| Compound | Symmetry | lab value | Theory | Bulk modulus B [GPa] |
|---|---|---|---|---|
| C20H12F2N4O4 | Cc, #9 | - | rVV10 | 15 |
| Rh4Sc5Zr | P4/mmm, #123 | - | r2SCAN | 120 |
| O6SeY2 | I-42m, #121 | - | MACE-MPA-0 (machine-learned potential) | 131 |
| CuPt3Y2 | R-3m, #166 | - | r2SCAN | 158 |
| AlNi2Y6 | Immm, #71 | - | r2SCAN | 60 |
| In2Pd | Fm-3m, #225 | - | PET-OMat-S (machine-learned potential) | 71 |
| AsCa2NaO | P4/mmm, #123 | - | MACE-MPA-0+D3(BJ) (machine-learned potential) | 64 |
| Ga2Po4Sr | I422, #97 | - | PET-MAD-S 1.6 (machine-learned potential) | 27 |
| CaPt2Al2 | I4/mmm | - | r2SCAN | 111 |
| BK3P2 | C2/c, #15 | - | r²SCAN+rVV10 | 22 |
| defect chalcopyrite mercury gallium sulfide | - | bulk modulus 48.1 GPa (defect chalcopyrite, powder, high-pressure experiment) | r²SCAN+rVV10 | 46 |
| Rb2KInF6 | P21/c | - | r2SCAN | 37 |